Simulation summary

r2SCAN meta-GGA run on cubic Mg2Si, -2.25% equibiaxial strain in (001), other strain components zero finished: min. optical phonon freq. at Γ (imag. as negative) = 268.1 cm^-1
HSEsol run on B4C3 (space group R-3m) finished: calculated minimum direct energy gap = 3.219 eV
DFT (PBEsol) run on chalcopyrite CuGaTe2 finished: density ρ = 6.014 g/cm3, average nearest-neighbor distance = 2.568 Å, a = 5.989 Å, cell parameter along the c axis = 11.96 Å, average distance from Cu to its 4 nearest neighbors = 2.543 Å [expt.: density = 5.99 g/cm³ (chalcopyrite), a = 6 Å (chalcopyrite, 300 K)]
DFT (PBEsol) run on 3R-AlCuO2, 4 GPa finished: bulk elastic modulus = 199 GPa [expt.: AlCuO2 (R-3m): bulk modulus = 200 GPa (high-pressure X-ray diffraction)]
r2SCAN meta-GGA run on δ-NTi finished: electronic DOS in a window of about ±0.2 eV centered on the Fermi energy = 0.406 states/eV per atom, average Fermi velocity = 7.320 10⁵ m/s, ħω_p (directional average) = 7.859 eV, bulk resistivity × MFP, directional mean = 6.016 10⁻¹⁶ Ω m² [expt.: plasma energy = 7 eV]
PET-OMAD-S+D3(BJ) (machine-learned potential) run on SnSSe (space group P2/m), sheet, 3 layers finished: cleavage energy Ecl = 0.58 J/m^2
r2SCAN+rVV10 run on Ga4N3Sb (space group P3m1), 0.5 GPa finished: calculated band gap Eg = 0.00 eV
r2SCAN meta-GGA run on SrBe2H6 (space group I4/mmm) finished: net spin moment = 0.00 Bohr magnetons per atom
MACE-MPA-0+D3(BJ) (machine-learned potential) run on NaSe2Tl (space group R-3m) finished: ΔHf = -0.58 eV/atom
r2SCAN meta-GGA run on C3Lu4 (space group Pm-3m) finished: shear elastic modulus = 86.9 GPa, Young's modulus = 212 GPa
DFT (PBEsol) run on rock-salt HfC (space group Fm-3m) finished: volume = 12.2 Å3/atom
PET-MAD-S 1.6 (machine-learned potential) run on ordered In0.5Al0.5P0.5As0.5 (space group P3m1) finished: Tr(κL)/3 at room temperature = 35.49 W/m·K, κph(300 K) perpendicular to the c axis = 38.30 W/m·K, lattice thermal conductivity in the c direction at room temperature = 29.88 W/m·K, mean phonon thermal conductivity κph at room temperature, excluding phonon-isotope scattering = 35.58 W/m·K